DFT results

AsNiPd₅ in P4/mmm / r²SCAN / atomic volume: 15.2 Å3/atom
AcSn3 in Pm-3m / LDA / atomic volume: 27.7 Å3/atom
Al₃Sn₂Y₃Zn in P6̄2m / r²SCAN / atomic volume: 22.2 Å3/atom
BSc₂ in P6̄m2 / r²SCAN / atomic volume: 17.2 Å3/atom
Zr2Ti2Co2In5 in P2/m / r²SCAN / atomic volume: 19.1 Å3/atom
CdPbSn₂Te₄ in P2/m / PET-OMAD-S (machine-learned potential) / atomic volume: 30.6 Å3/atom
MgSn₄Te₅ in R3̄m / r²SCAN+rVV10 / atomic volume: 30.7 Å3/atom
AsCs₃S₁₁Ta₂ in P2₁/c / r²SCAN+rVV10 / atomic volume: 28.2 Å3/atom; vs experimental value: volume 27.89 Å³/atom (100 K, diffraction)
In₁₂Mn in Im3̄ / HSE06 (remark: doubtful) / atomic volume: 25.7 Å3/atom
lithium samarium molybdate (LiSmMo₂O₈) in P2/c / HSE06 / atomic volume: 12.5 Å3/atom
c-zirconium(IV) nitride in I4̄3d, -0.5% biaxial strain in the (110) plane / HSE06 / atomic volume: 10.9 Å3/atom; vs experimental value: unstrained Zr3N4 (I-43d): volume 10.94 Å³/atom (diffraction)
Ba₂O₆PbZr in Fm3̄m / r²SCAN / atomic volume: 15.3 Å3/atom